DFT results

[r2SCAN+rVV10] YVSe4 [P-1]: rms vibrational amplitude of yttrium along a single axis at T = 298 K = 0.127 angstrom, rms vibrational amplitude of vanadium along a single axis at T = 298 K = 0.118 angstrom, rms vibrational amplitude of selenium along a single axis at T = 298 K = 0.137 angstrom
[r2SCAN and r2SCAN+rVV10] lead(IV) fluoride (PbF4) [No. 139]: static dielectric constant κ = 10.4
[r2SCAN] Pd4GeSi [Pnma]: Pd 4d electron count per atom (filled states) = 9.3, occupied Pd 4d band centre relative to E_F = -3.56 eV, Ge 4s electron count per atom (filled states) = 1.4, occupied Ge 4s band centre relative to E_F = -9.24 eV, Ge 4p electron count per atom (filled states) = 2.7, occupied Ge 4p band centre relative to E_F = -4.06 eV
[r2SCAN] TaPd6Au [P4/mmm]: 450 nm reflectance = 63 %, 550 nm reflectance = 65 %, 633 nm reflectance = 65 %, 650 nm reflectance = 64 %
[r2SCAN+rVV10] Rb3Mg2US6 [C2/m]: opposite-spin valence band edge below the VBM = 0.59 eV, opposite-spin conduction band edge above the CBM = 0.37 eV
[r2SCAN with HSE06 band edges] beta-trisilicon tetranitride, H in an interstitial position, growth conditions most conducive to defect formation: midgap formation energy = 2.21 eV
[r2SCAN] CaZn2N2 [No. 164], absolute temperature 300 K: κ_L,a = 10 W/m·K, LTC along the b-axis = 10 W/m·K, LTC along the c-axis = 8.2 W/m·K
[r2SCAN] La5Ir4Sn10 [No. 127]: shear modulus G = 41.3 GPa, Young's modulus (Y) = 108 GPa, Poisson's ratio = 0.31, density = 9.26 g/cm^3, inverse volume compressibility = 93.8 GPa, universal elastic anisotropy index = 0.14
[rVV10] arsenic(III) selenide (As2Se3) [No. 164], (0001) in-plane biaxial strain of +1.6%: mean atomic volume = 25.1 Å³/atom; vs experiment: unstrained As2Se3 (P21/c): volume 25.93 Å³/atom (diffraction)
[r2SCAN] Fe6GaAl [No. 123]: shear modulus G = 52.5 GPa, Young's modulus (Y) = 143 GPa, Poisson's ratio = 0.36, density = 7.42 g/cm^3, inverse volume compressibility = 173 GPa, universal elastic anisotropy index = 16
[PBEsol] Co8Ge [No. 139]: shear modulus G = 103 GPa, Young's modulus (Y) = 269 GPa
[r2SCAN] Re4As6Se3 [No. 160]: K_0 = 106 GPa
[r2SCAN+rVV10] ZnTi2GeS6 [No. 8]: mean atomic volume = 19.7 Å³/atom
[r2SCAN] TaZr3Ga2 [No. 42]: orientationally averaged unscreened plasma frequency = 3.558 eV, ρ × λ (directional average) = 14.77 10⁻¹⁶ Ω m²
[r2SCAN] Cr5Te6Se2 [No. 12]: net magnetization = 1.12 μB/atom
[PBEsol with spin–orbit coupling] B19 WIr: λ_e-ph = 0.41, Σλ_ν/λ for the three lowest phonon branches (ν = 1–3) = 30 %, superconducting transition temperature = 0.41 K, superconducting critical temperature T_c (anisotropic calculation) = 0.54 K, critical temperature T_c estimated with McMillan's equation = 0.45 K, Allen–Dynes T_c = 0.46 K
[r2SCAN+rVV10] OsO3F2 [P21/c]: mean Os on-site force constant = 1253 N/m, mean O on-site force constant = 360 N/m, mean F on-site force constant = 154 N/m
[r2SCAN] Rb3Y(BO3)2 [No. 164]: electric field gradient V_zz at Y = 2.70 ×10²¹ V/m², asymmetry parameter η of the Y EFG tensor = 0.00, electric field gradient V_zz at B = 2.66 ×10²¹ V/m², asymmetry parameter η of the B EFG tensor = 0.00, B quadrupolar coupling constant C_Q (absolute value) = 2.61 MHz, max. NQR freq. (B) = 1.31 MHz
[PBE] AuTeI [No. 14]: theoretical minimum direct band gap = 1.09 eV; vs experiment: optical gap 0.9 eV (approximate value, spectral reflectance)
[r2SCAN] TaFeIrZn [No. 216] (remark: without LO-TO splitting): ω_max(Γ) = 245 1/cm
[HSE06 with spin–orbit coupling] junction between CdS0.0625Se0.9375 and GaP0.0625Sb0.9375 grown on InAs(110): valence-band offset (first layer minus the second layer) = -1.460 eV, theoretical band gap E_g of the first layer = 1.415 eV, theoretical band gap E_g of the second layer = 0.563 eV
[r2SCAN+rVV10] MgBeSn2As4 [No. 82], absolute temperature 600 K: cutoff frequency for 50% of the phonon heat transport = 40 1/cm, cutoff frequency for 90% of the phonon heat transport = 91 1/cm
[r2SCAN with HSE06 band edges] fergusonite yttrium orthoniobate, O vacancy defect, 8f site, fractional coordinates 0.25, 0.47, 0.2 (remark: further charges may be stable): ZPL energy for hole capture by the +1 charge state = 3.28 eV, d_FC (hole capture, initial charge state +1) = 1.14 eV, mean energy of the phonons coupled to hole capture by a centre of charge +1 = 51 meV, S (Huang–Rhys, lower bound) for h⁺ capture at q = +1 = 22.6, PL peak position for radiative hole capture by the +1 charge state = 2.14 eV
[HSE06] CaCuPtSi2 [No. 119], (001) in-plane biaxial strain of -1.2%: lowest zone-center optical phonon frequency (negative if imaginary) = 104.5 1/cm